marcasite FeS2 (Pnnm): theory against experiment

Volume: calculated: rev-vdW-DF2 13.45 Å³/atom; PET-MAD-S 1.6+D3(BJ) (machine-learned potential) 13.27 Å³/atom; HSE06 13.56 Å³/atom; TPSS 13.59 Å³/atom; PBEsol 13.01 Å³/atom; MACE-MPA-0 (machine-learned potential) 13.34 Å³/atom; LDA 12.8 Å³/atom; SevenNet-0 (machine-learned potential) 13.56 Å³/atom; r2SCAN 13.47 Å³/atom; WC 13.19 Å³/atom; r2SCAN+SOC 13.48 Å³/atom; PET-OMat-S+D3(BJ) (machine-learned potential) 13.17 Å³/atom; PBE 13.57 Å³/atom; PW91 13.7 Å³/atom | measured: 13.61 Å³/atom (diffraction)
Bulk modulus: calculated: PET-OMAD-S (machine-learned potential) 163.2 GPa; r2SCAN+rVV10 161 GPa; PBE 147.6 GPa; MACE-MPA-0 (machine-learned potential) 191.4 GPa; PBEsol 173.7 GPa; r2SCAN 155 GPa; PET-MAD-S 1.6 (machine-learned potential) 150.5 GPa | measured: 146.5 GPa (marcasite, 298 K, DAC XRD compression)
Density: calculated: PBE 4.895 g/cm³; LDA 5.188 g/cm³; r2SCAN+rVV10 4.97 g/cm³; r2SCAN 4.93 g/cm³; PBEsol 5.103 g/cm³ | measured: 4.89 g/cm³ (marcasite, specific gravity)
Entropy at 300 K: calculated: PBEsol 50.46 J/(K mol FeS2); r2SCAN 51.69 J/(K mol FeS2); PET-OMAD-S (machine-learned potential) 52.86 J/(K mol FeS2) | measured: 53.9 J/(mol K) (standard entropy, marcasite, 298 K); 53.91 J/(mol K) (standard entropy, 298.15 K, evaluated compilation)
Cohesive energy: calculated: r2SCAN 4.04 eV/atom; PBE 4.21 eV/atom; r2SCAN+rVV10 4.26 eV/atom | measured: 3.92 eV per atom (marcasite)
Formation energy: calculated: PBEsol -0.718 eV/atom; HSE06 -0.439 eV/atom; SevenNet-0 (machine-learned potential) -0.533 eV/atom; PBE -0.527 eV/atom; r2SCAN -0.518 eV/atom; SevenNet-l3i5 (machine-learned potential) -0.539 eV/atom; PET-OMat-S (machine-learned potential) -0.522 eV/atom; PET-OMat-S+D3(BJ) (machine-learned potential) -0.754 eV/atom; r2SCAN+rVV10 -0.57 eV/atom; MACE-MPA-0 (machine-learned potential) -0.525 eV/atom | measured: -169.4 kJ/mol, or -0.5852 eV/atom (formation enthalpy, marcasite, 298 K); -169.45 kJ/mol, or -0.58541 eV/atom (formation enthalpy, marcasite, 298.15 K); -169.5 kJ/mol, or -0.5856 eV/atom (formation enthalpy, marcasite, 298 K); -40.5 kcal/mol, or -0.585 eV/atom (formation enthalpy, marcasite, 298 K)